Simulation summary

At the MACE-MPA-0 (machine-learned potential) level, Li₂LaAlO₄ (I4̄2m, #121) (under biaxial strain of +0.8% in the (110) plane) shows a volume of 12 Å³/atom.
At the GFN1-xTB (tight binding) level, HfTi₃N₄ (I4/mmm, #139) shows a volume of 9 Å³/atom.
At the DFT-r2SCAN level, La₆MgCo₃ (Cmc2₁, #36) shows a volume of 27 Å³/atom.
According to DFT-r2SCAN, Ca2MgSnN (P4/mmm) has a volume of 21 Å³/atom.
According to DFT-r2SCAN, Co₄GeSi₃ (R3, #146) has a volume of 11 Å³/atom.
According to r2SCAN+U, CsCeZn2Br8 (R-3) has a volume of 35 Å³/atom.
At the r2SCAN+rVV10 level, Ca2Cu2HfS5 (C2/m) shows a volume of 19 Å³/atom.
At the DFT-r2SCAN level, Pd3Au7 (C2/m) shows a volume of 17 Å³/atom.
At the DFT-HSE06 level, CoRuNi₄Zn₂C₂ (I4/mmm, #139) shows a volume of 11 Å³/atom.
At the r2SCAN+rVV10 level, NaTlCa₂Cl₆ (R3, #146) shows a volume of 28 Å³/atom.
According to r2SCAN+U, Li₄Fe₃V₃W₂O₁₆ (P1, #1) has a volume of 11 Å³/atom.
According to rVV10, Co3CuIn4 (P3m1) has a volume of 19 Å³/atom.
At the r2SCAN+rVV10 level, Fr2NaCmCl6 (Fm-3m) shows a volume of 32 Å³/atom.
At the DFT-r2SCAN level, BaNbF₇ (P2₁/m, #11) shows a volume of 15 Å³/atom.
At the DFT-r2SCAN level, Sc₂AgGa₂ (C2/m, #12) shows a volume of 19 Å³/atom.
At the DFT-r2SCAN level, RbTlF4 (Pbcm) shows a volume of 18 Å³/atom.
According to DFT-r2SCAN, Mg5AlSn4 (P4/mmm) has a volume of 23 Å³/atom.
At the DFT-PBEsol level, Al₂PSb (P3m1, #156) (uniaxial strain ε = +3% along [112̄0]) shows a volume of 25 Å³/atom.
At the DFT-PBEsol level, La₂Hf₂O₇ (LHO) (C2/m, #12) shows a volume of 18 Å³/atom.
Measurements on Cs2AgInCl6 (Fm-3m) find a volume of 28.68 Å³/atom (213 K, diffraction). According to DFT-PBE, caesium silver indium chloride double perovskite has a volume of 30 Å³/atom.
At the DFT-r2SCAN level, CaRuSn₂ (Cmcm, #63) shows a volume of 22 Å³/atom.
In the lab, unstrained Y6WO12 (R-3) shows a volume of 13.48 Å³/atom (diffraction). At the PET-MAD-S 1.6 (machine-learned potential) level, Y₆WO₁₂ (R3̄, #148) (under biaxial strain of -1.5% in the (112̄0) plane) shows a volume of 13 Å³/atom.
Experiment gives AuCrS2 (R3m) a volume of 18.78 Å³/atom (diffraction). At the PET-OMat-S (machine-learned potential) level, AuCrS₂ (P2/c, #13) (remark: not the ground state) shows a volume of 19 Å³/atom.
According to PET-OMAD-S (machine-learned potential), CsScSe2 (C2/c) has a volume of 37 Å³/atom.
Experiment gives CO2 (Pa-3) at ambient pressure a volume of 14.82 Å³/atom (150 K, diffraction). According to rev-vdW-DF2, CO₂ (carbon dioxide) (Pbcn, #60) (at p = 1 GPa) has a volume of 13 Å³/atom.
At the DFT-r2SCAN level, Zr₄C₃S (P6₃/mmc, #194) shows a volume of 14 Å³/atom.
According to DFT-r2SCAN, PtAgAu₃ (C2/c, #15) has a volume of 17 Å³/atom.
According to DFT-r2SCAN, Ta₃Ga₂N (P4₁32, #213) has a volume of 14 Å³/atom.
At the r2SCAN+U+rVV10 level, FrTiI₃ (C2/m, #12) shows a volume of 41 Å³/atom.
According to DFT-r2SCAN, CaPtAl₄ (Pmma, #51) has a volume of 19 Å³/atom.
At the r2SCAN+rVV10 level, LiInAl₂Cl₈ (P3̄m1, #164) shows a volume of 29 Å³/atom.
At the DFT-r2SCAN level, Ba₃CaPb₂O₈ (P3̄m1, #164) shows a volume of 19 Å³/atom.